Calculated properties

1. Fe2MnSi (space group Fm-3m): BEEF-vdW magnetic moment 0.8 μ_B/atom [measured: saturation moment per atom = 0.625 μB (isothermal magnetization at 100 K)]
2. B7Co4Nb3 (space group Cmcm): r2SCAN meta-GGA magnetic moment 0.1 μ_B/atom
3. RhPd6Pt5 (space group Immm): r2SCAN meta-GGA magnetic moment 0.4 μ_B/atom
4. BMn (space group Cmcm), (001) plane strained biaxially by +3%, remaining dimensions unchanged: GGA-PBEsol magnetic moment 0.9 μ_B/atom [measured: unstrained BMn (Cmcm): saturation moment per atom = 0.77 μB (10 K, vibrating-sample magnetometry)]
5. In2O6SnZn (space group R3): r2SCAN meta-GGA magnetic moment 0.0 μ_B/atom
6. A15 Nb3Pb (space group Pm-3n): r2SCAN meta-GGA magnetic moment 0.0 μ_B/atom
7. CaCu3Fe2Sb2O12 (space group Pn-3): r2SCAN+U magnetic moment 0.3 μ_B/atom
8. C22H28MnN4O6 (space group P-1): r2SCAN+rVV10 magnetic moment 0.1 μ_B/atom
9. MnMo5 (space group P4/mmm): r2SCAN meta-GGA magnetic moment 0.3 μ_B/atom
10. Fe3Mn (space group I4/mmm): r2SCAN meta-GGA magnetic moment 2.9 μ_B/atom
11. Gd3MoO6 (space group R-3): r2SCAN meta-GGA magnetic moment 2.4 μ_B/atom
12. Ag2Cu2O3 (space group I41/amd): r2SCAN meta-GGA magnetic moment 0.0 μ_B/atom
13. Sr3Cu4O8 (space group P21/c): r2SCAN+U magnetic moment 0.0 μ_B/atom
14. NiCrP2S6 (space group P21): r2SCAN+rVV10 (remark: the magnetic order is undecided) magnetic moment 0.2 μ_B/atom
15. Ba2Cu2LaO7Tl (space group Pmm2): r2SCAN+U magnetic moment 0.0 μ_B/atom
16. FeGe2Nb (space group P4/nmm): r2SCAN meta-GGA magnetic moment 0.0 μ_B/atom